| Crystal | Space group | System | Functional | Remark | Result | expt. |
|---|---|---|---|---|---|---|
| Hf3Cu2 | I4/mmm, no. 139 | under an applied pressure of 4 GPa | r2SCAN | - | lowest zone-center optical phonon frequency (negative if imaginary) 87.50 1/cm | - |
| BaIrIn2 | Cmcm, no. 63 | - | r2SCAN | - | volume per atom 26.3 A^3/atom | volume = 25.71 Å³/atom (diffraction) |
| LiAlVF6 | P-31c, no. 163 | - | r2SCAN+SOC | - | V orbital magnetic moment (spin quantization axis along c) -0.027 μ_B; m_orb(V) for M ∥ [1 −1 0] -0.025 μ_B | - |
| C10H12Br7Mo3S8 | P-1, no. 2 | - | r2SCAN+rVV10 | - | energy above the convex hull 199 meV atom⁻¹; atomisation energy per atom 4.11 eV atom⁻¹; density ρ 3.03 g/cc | - |
| α-GaGeTe (0001)/rhombohedral Al2O3 (0001) | - | - | r2SCAN+rVV10 | - | ideal work of separation 0.370 J/m2; d_min (film–substrate) 2.96 Å; potential step due to the interface dipole -0.311 eV | - |
| InPuOS2 | P4/nmm, no. 129 | - | r2SCAN | - | Pu magnetic moment 4.10 μ_B; O magnetic moment -0.05 μ_B | - |
| CeHo3S6 | P21/m, no. 11 | - | r2SCAN | 4f levels left out | energy above the convex hull 0.0 meV atom⁻¹; density ρ 5.84 g/cc; total magnetic moment without the Ho 4f contribution 1 μB per formula unit | - |
| La2MnAl3 | P63/mmc | - | r2SCAN | - | intraband plasma frequency 2.11 eV; Fermi-surface rms average of v_F 2.87 ×10⁵ m/s; product of electrical resistivity ρ and carrier mean free path λ 34.0 ×10⁻¹⁶ Ω m²; min. plasma freq. 2.01 eV; largest principal value of ω_p 2.28 eV; product of bulk resistivity and mean free path (ρ_0λ) along the optimal axis 29.7 ×10⁻¹⁶ Ω m² | - |
| CaAgIn | Imm2, no. 44 | - | r2SCAN | - | bulk resistivity times mean free path along the axis where the product is largest 27.1 ×10⁻¹⁶ Ω m² | - |
| tetragonal Nb4N3 | - | isolated Ge impurity | r2SCAN | - | Ge solution enthalpy 2.45 eV; Ge dissolution enthalpy under solute-saturated conditions 3.13 eV; Ge impurity relaxation volume Ω_rel 5.8 Å3 | - |
| Hf2GeAs | R-3m, no. 166 | - | r2SCAN | - | E_form -0.90 eV atom⁻¹ | - |
| FeAuNi | I4mm | - | HSE06 | - | lowest zone-center optical phonon frequency (negative if imaginary) 92.75 1/cm | - |
| La2I3Cl3 | P-6 | - | r2SCAN+rVV10 | - | VB1–VB2 splitting 0.00 eV | - |
| Ni3ZnSi2 | P6/mmm, no. 191 | - | r2SCAN | - | mean density of states in a window of roughly ±0.4 eV centred on E_F 0.396 states/eV per atom | - |
| PbZrSi2O7 | C2, no. 5 | with the lattice vectors of CaZrSi2O7 | MS2 | - | CBM effective mass 1.04 m0 | - |
| AgHgBr3 | Cmc21, no. 36 | - | r2SCAN+SOC | - | magnitude of the valence-band spin splitting 7 meV; valence-band spin-splitting coefficient α 0.09 eV Å; spin-splitting energy ΔE (CB) 0.00 meV | - |
| cubic CdS (110)/cuprite Cu2O (110) | - | - | r2SCAN+rVV10 with HSE06 band edges | - | valence band offset E_v(CdS) − E_v(Cu2O) -0.819 eV; conduction band offset E_c(CdS) − E_c(Cu2O) -0.661 eV | - |
| Rh7Ge | Fm-3m, no. 225 | - | r2SCAN | - | unscreened Drude plasma frequency ħω_p 6.51 eV; lowest plasmon frequency 21.68 eV; plasmonic quality factor −ε_1/ε_2 at 633 nm 0.85; solar absorptance α_s (opaque) 23 %; daylight transmittance of a 10 nm film 14 %; mean imaginary dielectric constant ε₂ due to interband transitions at wavelengths of 800 to 2500 nm 75 | - |
| La2PdIrGa4 | Amm2, no. 38 | - | PET-OMAD-S (machine-learned potential) | doubtful: it relaxed to a cell whose proportions differ from the given one's by over 8% | E_form -0.78 eV atom⁻¹ | - |
| Er2Ir3Ga | R-3m, no. 166 | - | r2SCAN+SOC | - | calculated electronic band gap 0.00 eV | - |
| YScGeSe | R3m, no. 160 | - | r2SCAN | - | bulk resistivity times mean free path along the axis where the product is largest 66.9 ×10⁻¹⁶ Ω m² | - |
| Ca4PtCu3 | Pmm2, no. 25 | - | r2SCAN | - | Cu–Cu nearest-neighbor distance 2.43 Å; nearest-neighbour bond length d(Pt–Cu) 2.54 Å; nearest-neighbour bond length d(Ca–Cu) 2.96 Å; nearest-neighbour bond length d(Ca–Pt) 2.99 Å | - |
| MnCo2Ir | Cmcm, no. 63 | - | r2SCAN | - | E_form -0.14 eV atom⁻¹ | - |
| ZnCo2SbO6 | P1, no. 1 | absolute temperature 600 K | r2SCAN+U | - | a-axis lattice thermal conductivity 3.2 W m-1 K-1; lattice thermal conductivity along [010] 3.3 W m-1 K-1; c-axis phonon thermal conductivity k_ph 2.9 W m-1 K-1 | - |
| GeS2 | I-42d, no. 122 | - | HISS | without LO-TO splitting | highest Γ-point phonon frequency 430 1/cm | - |
| chalcopyrite MgSnAs2 | I-42d | interstitial Sn | HSE06 | further charges may be stable | double donor level (1+/2+) above E_v 0.99 eV; double donor level (1+/2+) below E_c 0.31 eV; donor level (0/1+) above E_v 1.16 eV; donor level (0/1+) below E_c 0.13 eV | - |
| rock-salt InN | Fm-3m, no. 225 | - | r2SCAN | - | E_form 0.07 eV atom⁻¹ | InN (wurtzite, P63mc): formation enthalpy = -21 kJ/mol (298 K) |
| Ti4C2BiAs | P-6m2 | - | r2SCAN | - | main component V_zz of the EFG tensor at As -9.48 ×10²¹ V/m²; asymmetry parameter η of the As EFG tensor 0.00; magnitude of e²qQ/h at the As site 71.3 MHz; frequency of the uppermost As NQR line 35.6 MHz | - |
| Y2RuAl3 | P63/mmc | - | r2SCAN | - | main component V_zz of the EFG tensor at Al -2.24 ×10²¹ V/m²; asymmetry parameter η of the Al EFG tensor 0.06; magnitude of e²qQ/h at the Al site 7.94 MHz; frequency of the uppermost Al NQR line 2.38 MHz | - |
| AlPSe4 | P-42c, no. 112 | absolute temperature 300 K | r2SCAN+rVV10 | - | phonon thermal conductivity (κ_ph) 1.9 W m-1 K-1; k_L (no isotope scattering) 1.9 W m-1 K-1; phonon thermal conductivity κ_ph in grains of size 100 nm 1.6 W m-1 K-1; lattice contribution to the thermal diffusivity 1.4 mm²/s; volumetric heat capacity at constant volume 1.35 MJ/(m³ K); heat-capacity-weighted anharmonic linewidth (% of frequency) 2.2 | - |
| LaScF6(110) surface | Fm-3m, no. 225 | terminated by 2 F, with LaScF2 beneath, from the bulk band edges | HSE06 | - | VBM depth below vacuum 11.34 eV | - |
| PbI2 | Fd-3m, no. 227 | - | HSE06 | - | calculated E_g (direct) 3.41 eV | PbI2 (hexagonal, P-3m1): band gap = 2.32 eV (298 K) |